Simulation summary

Formula & Space group & Case & Theory & Atomic volume [A^3/atom] & observed \\
\hline
VKCs$_2$Br$_6$ & Fm-3m, #225 & - & TM & 34.8 & - \\
FeY$_7$Br$_{12}$ & P-1, #2 & - & r2SCAN+rVV10 & 30.2 & - \\
Sc3AlO & Cmcm & - & r²SCAN & 17.1 & - \\
SnCd$_3$S$_2$Te$_2$ & P3m1, #156 & external pressure of 6 GPa & r²SCAN & 28.2 & - \\
SnInBa$_2$As & P2$_1$/m, #11 & - & r²SCAN & 35.4 & - \\
Ba3Tb2O5Cl2 & I4/mmm & - & r²SCAN & 20.6 & - \\
CuMnVO4 & Pnma & - & r2SCAN+U+rVV10 & 11.9 & CuMnVO4 (Cmcm): volume = 11.67 Å³/atom (293 K, diffraction) \\
LiZrSi & P-6m2, #187 & - & AM05 & 15.7 & - \\
B$_5$PAsSb$_3$ & R3m, #160 & +1.5% biaxial strain parallel to (10-10) & CHGNet 0.3.0 (machine-learned potential) & 16.1 & - \\
Al$_4$PAs$_3$ & Pmm2, #25 & - & AM05 & 22.3 & - \\
CrB-type GaNd & - & - & r2SCAN+rVV10 & 26.0 & volume = 26.04 Å³/atom (diffraction) \\
W$_2$Cr$_2$O$_9$ & P2$_1$/c, #14 & - & r²SCAN & 11.4 & - \\
Au$_6$Pd$_5$Sc & Immm, #71 & - & r²SCAN & 16.4 & - \\
Pt$_5$Ge$_2$ & P4/mmm, #123 & - & r²SCAN & 15.8 & - \\
AlGa$_2$Zn$_6$ & P-1, #2 & - & r²SCAN & 15.3 & - \\
Zr$_3$Hf$_5$S$_4$ & Cm, #8 & - & HSE12s & 19.6 & - \\
CuAg$_3$ & Pmm2, #25 & - & GGA-PBEsol & 15.5 & - \\
AmGeO & R-3m, #166 & - & r²SCAN & 18.8 & - \\
AgCuGa2O4 & P-6m2 & - & r2SCAN+rVV10 & 11.3 & - \\
NiTaTe$_2$ & P3m1, #156 & - & r2SCAN+rVV10 & 23.9 & - \\
Ir$_2$MnMg$_3$ & Fd-3m, #227 & - & r²SCAN & 16.9 & - \\
Pd$_7$Fe$_2$ & C2/m, #12 & - & r²SCAN & 14.5 & - \\
ilmenite iron(II) titanate & - & - & PBE0 & 10.5 & volume = 10.53 Å³/atom (diffraction) \\
hexagonal FeMnGe & - & - & r²SCAN & 13.2 & - \\